{"compound": "AuGa3Mg", "space_group": "P2_1/m, monoclinic", "method": "r2SCAN", "resistivity times mean free path along worst axis [×10⁻¹⁶ Ω m²]": 22.3}
{"compound": "Ag9Hf", "space_group": "C2/m, monoclinic", "method": "r2SCAN", "reflectance (450 nm) [%]": 66, "reflectance (550 nm) [%]": 65, "reflectance (633 nm) [%]": 65, "reflectance (650 nm) [%]": 65}
{"compound": "NiPt4V", "space_group": "Cmmm, orthorhombic", "method": "r2SCAN", "interband ε2 (3 eV)": 16, "interband ε2 (5 eV)": 7.1}
{"compound": "CdMgP4Si2", "space_group": "I-4, tetragonal", "method": "r2SCAN with spin–orbit coupling", "undoped Seebeck coefficient (a, 900 K) [μV/K]": -491, "undoped Seebeck coefficient (c, 900 K) [μV/K]": -439}
{"compound": "Fe3MnTi2", "space_group": "R-3m, rhombohedral", "method": "r2SCAN", "width of hyperbolic range [eV]": 0.00, "mean interband ε2 from 800 to 2500 nm": 43}
{"compound": "BaO9Si3Sn", "space_group": "P-6c2, hexagonal", "system": "neutral Ba vacancy, Ba-rich regime", "method": "r2SCAN", "formation energy [eV]": 11.94}
{"compound": "AgLuO2", "space_group": "P6_3/mmc, hexagonal", "method": "PBEsol", "static dielectric constant": 11.2}
{"compound": "double perovskite EuO6RuSr2", "method": "r2SCAN", "electron density of states mass [m_e]": 7.0, "effective density of conduction states at 300 K [per cm³]": 4.7e+20, "distance to the next conduction band of its spin [eV]": 0.73, "hole mass [m_e]": 2.7, "hole density of states mass [m_e]": 2.9, "effective density of valence states at 300 K [per cm³]": 1.2e+20}
{"compound": "Lu2S", "space_group": "P4/nmm, tetragonal", "method": "PBEsol", "resistivity at 300 K [μΩ cm]": 53.7}
{"compound": "Bi2GaInO6", "space_group": "P2_1/c, monoclinic", "method": "r2SCAN", "electrons per atom (filled shells, Bi 6s)": 1.8, "band centre from the valence band top (filled shells, Bi 6s) [eV]": -8.23, "electrons per atom (filled shells, Bi 6p)": 1.3, "band centre from the valence band top (filled shells, Bi 6p) [eV]": -3.72, "electrons per atom (filled shells, In 5s)": 0.6, "band centre from the valence band top (filled shells, In 5s) [eV]": -5.66}
{"compound": "CH4", "space_group": "C2/c, monoclinic", "system": "P = 8 GPa", "method": "HSE06+D3", "lowest optical phonon at the zone centre (negative if imaginary) [cm⁻¹]": 146.3}
{"compound": "MnPd2Zn", "space_group": "I4/mmm, tetragonal", "method": "r2SCAN", "resistivity times mean free path along worst axis [×10⁻¹⁶ Ω m²]": 28.5}
{"compound": "Ba4IrO10Ti2", "space_group": "Cmce, orthorhombic", "method": "r2SCAN", "mean Bader charge (Ba) [e]": 1.60, "mean Bader charge (Ti) [e]": 2.25, "mean Bader charge (Ir) [e]": 1.61, "mean Bader charge (O) [e]": -1.25}
{"compound": "Ba3Lu2O7", "space_group": "I4/mmm, tetragonal", "method": "MACE-MPA-0 (machine-learned potential)", "shear modulus (Hill average) [GPa]": 40.85, "Young's modulus (Hill average) [GPa]": 105.8, "elastic constant C11 [GPa]": 171.9, "elastic constant C12 [GPa]": 54.07, "elastic constant C13 [GPa]": 46.77, "elastic constant C33 [GPa]": 138.4}
{"compound": "LaLi3Se6Y2", "space_group": "C2/m, monoclinic", "method": "r2SCAN shifted to the HSE06 gap", "theoretical onset above band gap [eV]": 0.96, "onset of direct absorption at 10 per μm [eV]": 3.48, "direct absorption at 589 nm [per μm]": 0.00, "efficiency of an ideal solar cell 0.5 μm thick by direct absorption [%]": 1.6}
{"compound": "Sr2Mg15Ag2", "space_group": "R-3m", "method": "r2SCAN", "volume [Å³/atom]": 24.7}
{"compound": "GaLaSe2", "space_group": "P2_1, monoclinic", "system": "P = 2 GPa", "method": "optB88-vdW", "theoretical smallest direct gap [eV]": 0.821}
{"compound": "CN3NbTa3", "space_group": "P3m1, trigonal", "method": "r2SCAN", "resistivity at 300 K [μΩ cm]": 23.8}
{"compound": "NdTbO2(CN2)", "space_group": "P3m1", "method": "r2SCAN", "remark": "4f levels left out", "theoretical least direct gap [eV]": 4.22}
{"compound": "GaTaBr6", "space_group": "C2/m", "method": "r2SCAN with spin–orbit coupling", "valence spin splitting [meV]": 0.00, "valence spin splitting coefficient α [eV Å]": 0.00, "conduction spin splitting [meV]": 0.00, "conduction spin splitting coefficient α [eV Å]": 0.00}
{"compound": "KO4Rb2Re", "space_group": "I-4, tetragonal", "method": "r2SCAN", "hole mass (in the ab plane) [m_e]": 16, "hole mass (along c) [m_e]": 3.2}
{"compound": "CMn3Zn", "space_group": "Pm-3m, cubic", "system": "(110)-plane biaxial strain: +2.4%, cell clamped out of plane", "method": "HSE06", "lowest optical phonon at the zone centre (negative if imaginary) [cm⁻¹]": 122.4}
{"compound": "BaPt2Zn4", "space_group": "P4_2/mnm, tetragonal", "system": "Pd-on-Pt substitution, 1 out of 8", "method": "LDA", "density of states within about 0.4 eV of the Fermi level [states/eV per atom]": 0.298}
{"compound": "BPd9Zn3", "space_group": "P2_1/c, monoclinic", "system": "neutral Zn vacancy, Zn-rich regime", "method": "r2SCAN", "formation energy [eV]": 2.38}
{"compound": "hexagonal F6GeRb2", "space_group": "P6_3mc, hexagonal", "method": "r2SCAN", "electron mass (in the ab plane) [m_e]": 0.62, "electron mass (along c) [m_e]": 0.63}
{"compound": "BaO4RhSr", "space_group": "I4mm, tetragonal", "method": "HSE06", "theoretical gap of one spin [eV]": 0.82}
{"compound": "CsMoO7P2", "space_group": "P2_1/c, monoclinic", "method": "r2SCAN+U", "remark": "One compound that might be among its lowest competing phases, Cs3Mo5O4(P2O7)3 (from the Materials Project, space group P31c, with 78 atoms in its primitive cell), went uncalculated, so the energy above the hull may be too low", "energy above hull [meV/atom]": 0.0}
{"compound": "F9K3Li2Pb", "space_group": "P-3m1, trigonal", "method": "r2SCAN", "energy above hull [meV/atom]": 50, "cohesive energy [eV/atom]": 3.87, "density [g/cm³]": 3.95, "formation energy with spin-orbit coupling [eV/atom]": -2.760}
{"compound": "F3Rh", "space_group": "R-3c, rhombohedral", "system": "Cl-on-F substitution", "method": "r2SCAN with HSE06 band edges", "unpaired electrons (charge +1)": 1, "unpaired electrons (charge 0)": 0.00}
{"compound": "CdCl6Cs2Hg", "space_group": "Fm-3m, cubic", "method": "r2SCAN+rVV10", "electron density of states mass [m_e]": 0.23, "effective density of conduction states at 300 K [per cm³]": 2.7e+18, "distance to the next conduction band [eV]": 4.90, "hole mass [m_e]": 0.67, "hole density of states mass [m_e]": 4.2, "effective density of valence states at 300 K [per cm³]": 2.2e+20}
{"compound": "AcBa2I2LaO4", "space_group": "Amm2, orthorhombic", "method": "r2SCAN", "remark": "doubtful", "hole mass (harmonic mean over directions) [m_e]": 2.073}
{"compound": "Li4BaBi2", "space_group": "R-3m", "system": "(10-11) surface, 12.4 Å film", "method": "LDA", "remark": "doubtful: it includes the strain energy of another functional's geometry", "surface energy [J/m2]": 0.49}